- Ac3BiTe3 (space group R3c): HSE06 calculated energy band gap 1.13 eV
- SrNbF7 (space group P2_1/m, no. 11): HSEsol calculated energy band gap 6.80 eV
- (110)-oriented WAlO4 surface (space group C2/m, no. 12), slab thickness = 14.5 Å: MS0 calculated energy band gap 0.95 eV
- Re2RuIr (space group P-6m2): r2SCAN calculated energy band gap 0.00 eV
- C4HB3N3 (space group R-3m): HSE06 calculated energy band gap 2.89 eV
- InAlB2N4 (space group P3m1, no. 156): HSE06 calculated energy band gap 2.02 eV
- PbMn2OsO8 (space group Cmmm): HSE06 calculated energy band gap 0.00 eV
- Pb2CeCl8 (space group C2/m, no. 12): HSE06 calculated energy band gap 2.46 eV
- Ag40ZrSi7O32 (space group Cm, no. 8): r2SCANh calculated energy band gap 1.54 eV
- EuAgMo2O8 (space group I-4, no. 82): HSE06 calculated energy band gap 1.96 eV
- K2Co3S4 (space group Fmmm, no. 69): HSE06 calculated energy band gap 2.41 eV
- CsReH2Cl8 (space group P-1, no. 2): HSE06 calculated energy band gap 1.27 eV
- PtIBr3 (space group Cc): r2SCAN+rVV10 calculated energy band gap 0.83 eV
- C17H15NO4 (space group P1, no. 1): DSH calculated energy band gap 5.10 eV
- Li2BF5 (space group I41/amd): AM05 calculated energy band gap 7.97 eV
- cadmium titanate (CdTiO3) (space group Pmc2_1, no. 26): rSCAN calculated energy band gap 2.85 eV; vs measured: CdTiO3 (phase not stated): band gap = 2.8 eV
- RbLi2VO4 (space group I-42m): HSE06 calculated energy band gap 5.26 eV
- CuNi2GeO6 (space group R3, no. 146): r2SCAN+U calculated energy band gap 0.00 eV
- Ag3AuTe2 (space group Ibam): HSE06 calculated energy band gap 0.00 eV; vs measured: Ag3AuTe2 (cubic petzite, I4132): band gap = 0.58 eV (powder, 300 K, UV-Vis-NIR diffuse reflectance)
- TiSnO4 (space group I-4m2, no. 119): HSE06 calculated energy band gap 3.93 eV
- BaSrO2 (space group Pbcm, no. 57), (2,2) superlattice: HSEsol calculated energy band gap 3.96 eV
- In3Te2 (space group R-3m, no. 166): r2SCAN+rVV10 calculated energy band gap 0.00 eV
- Mo3Pt12Al (space group P4/mmm, no. 123): HISS calculated energy band gap 0.00 eV
- Ti2Nb2O9 (space group Pmmn, no. 59): HSE06 calculated energy band gap 4.24 eV